First-principles data

Q: What does r2SCAN+rVV10 give for SrPtSb2 (P21/m)?
A: The V/N is 26.6 Å^3/atom.

Q: What does r2SCAN give for NiY₅ (C2/m, No. 12)?
A: The V/N is 28.8 Å^3/atom.

Task: estimate the r2SCAN result for Ag₃Al₂Y (Cmmm, No. 65).
Answer: V/N 19.0 Å^3/atom

Q: What does r2SCAN give for MgNi2Pd9Te2 (C2/m)?
A: The V/N is 16.2 Å^3/atom.

Task: estimate the MACE-MPA-0 (machine-learned potential) result for BCLa₄Pd₂Zn₂ (I4/mmm, No. 139).
Answer: V/N 23.0 Å^3/atom

Q: What does r2SCAN give for A15 GaV₃ (Pm-3n, No. 223)?
A: The V/N is 14.0 Å^3/atom.

Task: estimate the LDA result for BaRhCu2 (R-3m).
Answer: V/N 20.4 Å^3/atom

Task: estimate the r2SCAN+rVV10 result for NbNi₂Zn₃ (P4/mmm, No. 123).
Answer: V/N 12.8 Å^3/atom

Task: estimate the r2SCAN result for Al₂Ga₂NbZr (C2/m, No. 12).
Answer: V/N 17.0 Å^3/atom

Task: estimate the r2SCAN result for Au₂InSb (P4/mmm, No. 123).
Answer: V/N 23.0 Å^3/atom

Q: What does r2SCAN give for CuGaO₄Pt (Imma, No. 74)?
A: The V/N is 11.0 Å^3/atom.

Task: estimate the r2SCAN result for K₂O₁₀Si₄Zn (P2₁2₁2₁, No. 19).
Answer: V/N 14.7 Å^3/atom
As measured, it has a volume of 14.70 Å³/atom (diffraction).

Q: What does r2SCAN give for Rh6PdPt (P4/mmm)?
A: The V/N is 14.1 Å^3/atom.

Task: estimate the r2SCAN+rVV10 result for C₁₆H₂₄O₆ (P-1, No. 2).
Answer: V/N 8.1 Å^3/atom
When C16H24O6 (P-1) is measured, the volume is 9.09 Å³/atom (295 K, diffraction).

Q: What does r2SCAN give for MnN₄Pu₂Sr (Cmcm, No. 63)?
A: The V/N is 15.2 Å^3/atom.

Task: estimate the PBEsol result for CoSiSr (P4/nmm, No. 129).
Answer: V/N 21.9 Å^3/atom

Q: What does MEAM (force field) give for A15 PtTi₃ (+1% (111) biaxial strain)?
A: The V/N is 16.6 Å^3/atom.
Experiment gives unstrained PtTi3 (Pm-3n) a volume of 15.91 Å³/atom (diffraction).

Q: What does r2SCAN give for Ba₂LaO₆V (Fm-3m, No. 225)?
A: The V/N is 15.2 Å^3/atom.

Task: estimate the HSE06 result for AlAsIn₂P₂ (P3m1, No. 156) (+0.8% (0001) biaxial strain).
Answer: V/N 25.0 Å^3/atom

Task: estimate the PBEsol result for ordered AlP₀.₅Sb₀.₅ (Pmc2₁, No. 26) (+1.2% strain applied along the [001] axis).
Answer: V/N 24.6 Å^3/atom

Task: estimate the r2SCAN result for AgF₆K₃ (P2₁/c, No. 14).
Answer: V/N 17.4 Å^3/atom

Task: estimate the r2SCAN+rVV10 result for CdCeRbSe₃ (Cmcm, No. 63).
Answer: V/N 31.1 Å^3/atom

Q: What does r2SCAN give for Al₄O₈Ti (C2/m, No. 12)?
A: The V/N is 10.2 Å^3/atom.

Q: What does r2SCAN+rVV10 give for LaScSe₃ (Pnma, No. 62)?
A: The V/N is 25.6 Å^3/atom.

Q: What does r2SCAN+rVV10 give for CdPbS₂ (Amm2, No. 38)?
A: The V/N is 23.6 Å^3/atom.

Task: estimate the PBEsol result for Cu₃HfRhTi (P4mm, No. 99).
Answer: V/N 14.2 Å^3/atom

Task: estimate the PET-MAD-S 1.6 (machine-learned potential) result for Cu₂MgSeSiTe₃ (Cm, No. 8) (+2.25% (001) biaxial strain).
Answer: V/N 26.6 Å^3/atom

Q: What does PBEsol give for CGe₄Si₇ (P3m1, No. 156)?
A: The V/N is 19.2 Å^3/atom.

Q: What does r2SCAN give for Ag14InAl (Amm2)?
A: The V/N is 17.4 Å^3/atom.

Q: What does r2SCAN give for Co₄Sn₆Zr (I-42m, No. 121)?
A: The V/N is 18.3 Å^3/atom.

Q: What does r2SCAN+rVV10 give for Mg5Se3 (I4/mmm)?
A: The V/N is 21.9 Å^3/atom.

Task: estimate the r2SCAN result for CuSiZr (Pnma, No. 62).
Answer: V/N 15.4 Å^3/atom